Calculated properties

Task: estimate the GGA-PBE result for face-centered cubic strontium.
Answer: volume per atom 54.7 Å³ per atom
As measured, it has a volume of 56.32 Å³/atom (diffraction).

Q: What does r²SCAN+U give for LiNbO3-type lead nickelate?
A: The crystallographic density Dx is 8.81 g/cm³ and the decomposition energy (negative if stable) is -19 meV per atom.

Task: estimate the r²SCAN+rVV10 result for monoclinic AlB2P3O12 (Cc).
Answer: lowest zone-center optical phonon frequency 118 1/cm and highest optical phonon frequency for q → 0 including the nonanalytic term 1259 1/cm

Q: What does CHGNet 0.3.0 (machine-learned potential) give for Ti2AlC MAX phase (under biaxial strain of -2% in the (0001) plane)?
A: The volume per atom is 13.6 Å³ per atom.

Q: What does DD-r²SCANH with spin-orbit coupling give for tetragonal tungsten thiotetrabromide (WSBr4) (I4)?
A: The minimum direct energy gap less the fundamental gap with the dielectric-dependent hybrid DD-r²SCANH is 0.05 eV.

Q: What does r²SCAN give for hexagonal KFeGeO4 (P6_3)?
A: The enthalpy of formation is -1.83 eV per atom.

Q: What does r²SCAN give for cubic Tl3CuI4 (I-43m)?
A: The enthalpy of formation is -0.58 eV per atom.

Task: estimate the DD-RSH-CAM with spin-orbit coupling result for orthorhombic Rb5NaSe3 (Amm2).
Answer: calculated excess of the smallest direct bandgap over the fundamental bandgap at the DD-RSH-CAM level 0.00 eV

Q: What does HSE give for Ca3BN3 (P4/mmm)?
A: The calculated VBM–CBM gap is 1.43 eV.

Task: estimate the r²SCAN result for triclinic LaNiCm2O6 (P-1).
Answer: maximum local magnetic moment 6.24 μB, μ0M 0.00 T and energy of the lowest non-ferromagnetic order relative to the ferromagnetic state -38 meV per magnetic atom

Task: estimate the PBE+D3(BJ) result for a 2D sheet of trigonal zirconium disulfide (ZrS2) (P-3m1) (1 monolayer).
Answer: cleavage energy 0.40 J m-2

Q: What does optB88-vdW give for cubic titanium carbide (under biaxial strain of +1.6% in the (001) plane)?
A: The calculated VBM–CBM gap is 0.00 eV.

Q: What does HSE give for triclinic InTiSBr5 (P-1)?
A: The calculated VBM–CBM gap is 2.63 eV.

Task: estimate the r²SCAN result for Cs2Ga2Te3Se (Imm2).
Answer: crystallographic density Dx 4.35 g/cm³ and atomisation energy per atom 2.98 eV per atom

Task: estimate the r²SCAN+rVV10 result for hexagonal RbMgP (P6_3/mmc).
Answer: magnetic moment per atom 0.00 Bohr magnetons per atom

Task: estimate the r²SCAN+rVV10 result for cubic ordered TlI0.75Br0.25 (Im-3m).
Answer: crystallographic density Dx 7.52 g/cm³, decomposition energy (negative if stable) 18 meV per atom and atomisation energy per atom 2.67 eV per atom

Task: estimate the r²SCAN result for cubic Ba2YAuO6 (Fm-3m).
Answer: electron density-of-states effective mass 4.67 m0, lightest principal electron mass 0.56 m0, largest principal value of the conduction-band effective mass tensor 0.56 m0, energy separation to the next conduction band at the CBM 0.13 eV, density of states effective mass of holes mdh 14.22 m0 and minimum eigenvalue of the hole effective-mass tensor 4.69 m0

Q: What does HSE give for 2H-lead(II) iodide (P-3m1)?
A: The calculated Eg^dir is 2.88 eV.
Experimentally, it has a band gap of 2.55 eV (2H, single crystal, 4.5 K, extrapolated from n = 2, 3 exciton lines, E perpendicular to c, exciton series limit).

Task: estimate the GGA-PBE result for orthorhombic Lu2AlSi2 (Immm).
Answer: magnetic moment per atom 0.00 Bohr magnetons per atom

Q: What does r²SCAN give for tetragonal Mg2NiCo2Se5 (I-4m2)?
A: The enthalpy of formation is -0.71 eV per atom.

Task: estimate the r²SCAN result for Fe2SbO6 (P42nm).
Answer: calculated Eg^dir 0.99 eV

Task: estimate the r²SCAN result for orthorhombic KRu2Ge2 (Fddd).
Answer: enthalpy of formation -0.14 eV per atom

Task: estimate the GGA-PBE result for antifluorite Rb2S (Fm-3m) (-0.8% biaxial strain in the (001) plane).
Answer: conduction-band effective mass 0.34 m0

Task: estimate the PET-OMAD-S+D3(BJ) (machine-learned potential) result for LiCuS2 (Pnnm) (-3% biaxial strain in the (010) plane).
Answer: E_strained − E_unstrained 10.11 meV per atom and average of the two in-plane principal stresses (tension taken as positive) -3.755 GPa

Task: estimate the r²SCAN result for tetragonal K3GeClF6 (P4/mbm).
Answer: crystallographic density Dx 2.93 g/cm³, decomposition energy (negative if stable) 23 meV per atom and atomisation energy per atom 4.02 eV per atom

Task: estimate the r²SCAN+rVV10 result for YSb (R-3m).
Answer: crystallographic density Dx 5.80 g/cm³, decomposition energy (negative if stable) 55 meV per atom, atomisation energy per atom 4.92 eV per atom and total density of states (TDOS) at EF 0.12 per eV per atom
In experiments on YSb (Fm-3m), the cohesive energy is 911 kJ/mol (heats of formation). In experiments on YSb (cubic, Fm-3m), the density is 5.97 g/cm³.

Q: What does r²SCAN give for tetragonal Ta4NiGa (P4/mcc)?
A: The magnetic moment per atom is 0.00 Bohr magnetons per atom.

Task: estimate the PET-OMat-S (machine-learned potential) result for tetragonal Al3PAs2 (I-4m2) (remark: without LO-TO splitting).
Answer: highest Γ-point phonon frequency 418 1/cm

Q: What does r²SCAN give for tetragonal LaCo2As2 (I4/mmm)?
A: The crystallographic density Dx is 7.82 g/cm³, the atomisation energy per atom is 4.58 eV per atom and the total density of states (TDOS) at EF is 0.521 per eV per atom.

Task: estimate the r²SCAN result for monoclinic NaCo3H6 (C2/m) (remark: the magnetic order is undecided).
Answer: magnetic moment per atom 0.40 Bohr magnetons per atom

Q: What does r²SCAN give for hexagonal LiAlSiO4 (P6_222)?
A: The enthalpy of formation is -3.00 eV per atom.
As measured, LiAlSiO4 (β-eucryptite) has a formation enthalpy of -2060 kJ/mol (single crystal, 298 K).

Task: estimate the r²SCAN result for tetragonal lithium gallate (LiGaO2) (I4_1/amd).
Answer: electron density-of-states effective mass 0.361 m0, lightest principal electron mass 0.354 m0, largest principal value of the conduction-band effective mass tensor 0.392 m0, energy separation to the next conduction band at the CBM 2.63 eV, density of states effective mass of holes mdh 5.484 m0 and minimum eigenvalue of the hole effective-mass tensor 1.339 m0